First-principles data

TaNbMo (I4mm) by GGA-PBEsol -> density of states within about 0.2 eV of the Fermi level 0.874 states/eV per atom, mean Fermi velocity 5.345 10⁵ m/s, Drude plasma energy (mean over directions) 7.263 eV, Drude plasma energy (in the basal plane) 7.763 eV, Drude plasma energy (along c) 6.141 eV, resistivity times mean free path, ρλ (mean over directions) 6.452 10⁻¹⁶ Ω m²
B1 MnO by r²SCAN -> largest atomic moment 4.17 μB, magnetisation 0.00 T, lead of parallel spins over the best other order -116 meV per magnetic atom [measured: ordered moment 4.58 μB (for Mn)]
MoO3-II (P2_1/m), ultrathin sheet, layer count 2 by rev-vdW-DF2 -> cleavage energy 0.3 J/m2
SrHF (F-43m) by the Bethe-Salpeter equation (on r²SCAN's bands) -> binding energy of the lowest singlet exciton by the Bethe-Salpeter equation 1.704 eV, height of the first bright exciton above the lowest singlet 0.000 meV, total oscillator strength of the first bright exciton 6.30 per nm³, best-polarised oscillator strength of the first bright exciton 6.3 per nm³, height of the lowest singlet exciton above the lowest triplet 440.1 meV
half-Heusler NiScSb, under 10 GPa pressure by PET-OMat-S (machine-learned potential) -> volume 17 Å³/atom
barium copper phosphide BaCuP (P6_3/mmc) by r²SCAN+rVV10 -> magnetic moment 0.0 μB/atom
radium vanadium oxide RaVO3 (P6_3/mmc) by r²SCAN+U -> magnetic moment 0.0 μB/atom
cadmium bismuth oxide CdBi2O6 (P-31m) by GGA-PBEsol -> volume 14 Å³/atom [measured: CdBi2O6 (P321): volume 13.93 Å³/atom (diffraction)]